compound & space group & case & observed & functional & remark & result \\
\hline
AlSrSi & P6̄m2 & - & - & r2SCAN & - & plasma frequency ωp 3.77 eV; rms electron group velocity at EF 5.81 ×10⁵ m/s; ρ0λ product 20.7 ×10⁻¹⁶ Ω m²; min. plasma freq. 2.92 eV; maximum plasma frequency 4.12 eV; ρλ product along the best axis 17.2 ×10⁻¹⁶ Ω m² \\
Cd2ZnO3 & Imm2 & self-trapped electron & - & r2SCAN & no self-trapped carrier was found & E_trap 0.00 eV \\
Zn₄SnMgO₆ & P3 & - & - & LDA & - & calculated smallest direct gap 1.936 eV \\
Sn₃Pb₄Ce₃ & Cmmm & - & - & r2SCAN & - & formation energy from the elements -0.58 eV per atom \\
Cu₂UP₂O₁₀ & C2/m & - & a = 14.04, b = 5.76, c = 5.028 Å (on the paper's own axes) & PBEsol & - & length of lattice vector a 14.12 Å; unit-cell edge length b 5.775 Å; c lattice constant 5.040 Å; ρ 4.968 g/cm³; mean nearest-neighbour distance 1.651 Å; angle β between the conventional lattice vectors a and c 107.3 ° \\
Ni₉PtFeMn & P4mm & - & - & WC & - & net magnetization 0.98 μ_B/atom \\
Al₁₆Fe₃Sc₄ & P4/mmm & - & - & r2SCAN & - & average Bader volume of Sc 11.7 Å3; average Bader volume of Fe 29.2 Å3; average Bader volume of Al 15.3 Å3 \\
NiLiH₃ & Pm3̄m & - & - & r2SCAN & - & length of lattice vector a 3.218 Å; ρ 3.423 g/cm³; mean nearest-neighbour distance 1.742 Å \\
Ga₁₂PdDy₄ & Im3̄m & - & - & r2SCAN & 4f levels left out & calculated electronic band gap 0.00 eV \\
ZrInAg₃Te₄ & P4̄3m & - & - & r2SCAN+rVV10 & - & formation energy from the elements -0.32 eV per atom \\
CoGaAl & Pnma & - & - & r2SCAN & - & reflectance (λ = 450 nm) 35 %; reflectance (λ = 550 nm) 39 %; reflectance (λ = 633 nm) 49 %; reflectance (λ = 650 nm) 50 % \\
AmCm₃V₄O₁₆ & C222 & - & - & r2SCAN & - & formation energy from the elements -3.13 eV per atom \\
beta-rhenium tetrachloride & P2/c & (0 1 0) surface plane, Cl termination above Cl & - & r2SCAN+rVV10 & - & perpendicular relaxation of the outermost chlorine atoms away from the slab's central plane 0.02 Å \\
W₂Gd₂O₉ & P1̄ & calculated at 300 K & - & r2SCAN & - & lattice contribution to the thermal conductivity along a within one grain of size 100 nm 2.1 W m-1 K-1; lattice thermal conductivity along the b axis within a single 100 nm grain 1.9 W m-1 K-1; c-axis κph within one 100 nm crystallite 1.8 W m-1 K-1 \\
Pd₁₂MgY₃ & P4/mmm & - & - & r2SCAN & - & unscreened Drude plasma energy 4.13 eV; minimum unscreened ħω_p over polarizations 3.58 eV; lowest-energy plasmon 9.27 eV; αs (opaque sample) 48 %; luminous transmittance T_lum for a 10 nm thin film 21 %; hyperbolic bandwidth 0.00 eV \\
IrRh₂La₃ & C2/m & - & - & r2SCAN & - & dip position in the reflection spectrum 620 nm; reflectance at the dip 43 % \\
CoSrF₄ & I4/mcm & - & - & r2SCAN+U & has imaginary modes; without LO-TO splitting & highest optical phonon frequency at Γ 464 1/cm \\
GaAg₄Sr & Cmmm & - & - & r2SCAN & - & reflectance (λ = 450 nm) 66 %; reflectance (λ = 550 nm) 72 %; reflectance (λ = 633 nm) 76 %; reflectance (λ = 650 nm) 76 % \\
Pt₂RhGe₃ & R3̄c & - & - & r2SCAN & - & 4d orbital population per Rh atom (occupied states) 8.4; centre of gravity of the occupied Rh 4d states with respect to the Fermi energy -2.92 eV; 5d orbital population per Pt atom (occupied states) 8.9; centre of gravity of the occupied Pt 5d states with respect to the Fermi energy -4.25 eV; 4s orbital population per Ge atom (occupied states) 1.5; centre of gravity of the occupied Ge 4s states with respect to the Fermi energy -9.23 eV \\
Ag5AuZn4 & C2/m & - & - & r2SCAN & - & reflectance (λ = 450 nm) 74 %; reflectance (λ = 550 nm) 76 %; reflectance (λ = 633 nm) 77 %; reflectance (λ = 650 nm) 77 % \\
WTiHf₂C₄ & C2/m & - & - & PBEsol & - & formation energy from the elements -0.77 eV per atom \\
CuPdZr₂ & P4/mmm & - & - & r2SCAN & - & plasma frequency ωp 4.20 eV; rms electron group velocity at EF 3.49 ×10⁵ m/s; ρ0λ product 11.1 ×10⁻¹⁶ Ω m²; min. plasma freq. 4.11 eV; maximum plasma frequency 4.39 eV; ρλ product along the best axis 10.7 ×10⁻¹⁶ Ω m² \\
ordered In₀.₅Ga₀.₅F₃ & R3̄ & p-type carriers & - & r2SCAN with spin–orbit coupling & The holes are so heavy that they may hop rather than move in bands, which the calculation assumes & thermopower at 300 K for a doping level of 1e+18 cm⁻³ 802 uV/K; thermopower at 300 K for a doping level of 1e+19 cm⁻³ 604 uV/K; thermopower at 300 K for a doping level of 1e+20 cm⁻³ 406 uV/K; thermopower at 300 K for a doping level of 1e+21 cm⁻³ 218 uV/K \\
fergusonite LaNbO4 & C2/c & electrons & - & HSE06 with spin–orbit coupling & - & thermopower at 900 K for a doping level of 1e+18 cm⁻³ -776 uV/K; thermopower at 900 K for a doping level of 1e+19 cm⁻³ -578 uV/K; thermopower at 900 K for a doping level of 1e+20 cm⁻³ -381 uV/K; thermopower at 900 K for a doping level of 1e+21 cm⁻³ -192 uV/K \\